| Compound | Space group | Functional | Remark | Result | measured |
|---|---|---|---|---|---|
| orthorhombic magnesium azide | Ama2 | HSE06 | - | computed smallest valence-to-conduction band separation at the same k-point 5.76 eV | - |
| LiBe4AlN4 | P2/m | HSE06 | - | computed smallest valence-to-conduction band separation at the same k-point 6.07 eV | - |
| tetragonal Rb3ZnH5 | I4/mcm | r²SCAN | - | computed smallest valence-to-conduction band separation at the same k-point 3.79 eV | - |
| stannite copper manganese tin sulfide | I-42m | HSE06 | - | computed smallest valence-to-conduction band separation at the same k-point 1.29 eV | band gap 1.59 eV (stannite, direct) |
| monoclinic Li2Pd3O7 | C2/m | r²SCAN | - | computed smallest valence-to-conduction band separation at the same k-point 1.45 eV | - |
| tetragonal BaZnI4 | I41/a | HSEsol | - | computed smallest valence-to-conduction band separation at the same k-point 3.70 eV; ρ 4.98 g cm⁻³; E_hull (compound itself excluded from the hull) 29 meV per atom | - |
| trigonal CaMn2Bi2 | P-3m1 | HSE06 | - | computed smallest valence-to-conduction band separation at the same k-point 1.22 eV | - |
| monoclinic As2SeS2 | Cc | HSE06 | - | computed smallest valence-to-conduction band separation at the same k-point 2.14 eV | - |
| monoclinic Rb4CuO4 | Cm | r²SCAN | - | computed smallest valence-to-conduction band separation at the same k-point 0.83 eV | - |
| YAlH6 | R-3m | HSE06 | - | computed smallest valence-to-conduction band separation at the same k-point 3.78 eV | - |
| orthorhombic AgBiSBr2 | Cmcm | r2SCAN+rVV10 | - | computed smallest valence-to-conduction band separation at the same k-point 0.77 eV | - |
| BaTeO3 | R3m | HSE06 | - | computed smallest valence-to-conduction band separation at the same k-point 2.93 eV | BaTeO3 (P21/m): smallest direct gap 3.8 eV (powder, diffuse reflectance) |
| MgTiNi2Sb2 | I-42d | HSE06 | - | computed smallest valence-to-conduction band separation at the same k-point 0.54 eV | MgTiNi2Sb2 (alloy, F-43m): band gap 0.22 eV (thermal activation of electrical conductivity) |
| NiZrTiS4 | Cm | HSE06 | - | computed smallest valence-to-conduction band separation at the same k-point 0.57 eV | - |
| rhombohedral Bi2TeI | R-3m | HSE06 | - | computed smallest valence-to-conduction band separation at the same k-point 0.28 eV | - |
| Cs2AuO2Br | Cmcm | HSE06 | - | computed smallest valence-to-conduction band separation at the same k-point 3.56 eV | - |
| BiTeBr | P3m1 | HSE06 | - | computed smallest valence-to-conduction band separation at the same k-point 1.72 eV | smallest direct gap 0.59 eV (absorption edge) |
| rhombohedral Pb2(CO3)(SeO3) | R3m | HSE06 | - | computed smallest valence-to-conduction band separation at the same k-point 4.53 eV | - |
| tetragonal Rb2SnO2F2 | I4/mmm | HSE06 | - | computed smallest valence-to-conduction band separation at the same k-point 3.77 eV | - |
| monoclinic KNaRh2O4 | P2/m | HSE06 | - | computed smallest valence-to-conduction band separation at the same k-point 2.86 eV | - |
| monoclinic TmAg2SbS4 | C2 | HSE06 | 4f levels left out | computed smallest valence-to-conduction band separation at the same k-point 1.96 eV | - |
| tetradymite (Bi2Te2S) | R-3m | HSE06 | - | computed smallest valence-to-conduction band separation at the same k-point 0.78 eV | band gap 0.22 eV (polycrystal, from the Seebeck coefficient against temperature) |
| colquiriite-type LiCaVF6 | - | r²SCAN | - | computed smallest valence-to-conduction band separation at the same k-point 1.15 eV | - |
| orthorhombic SrMgC | Pnma | HSE06 | - | computed smallest valence-to-conduction band separation at the same k-point 0.72 eV | - |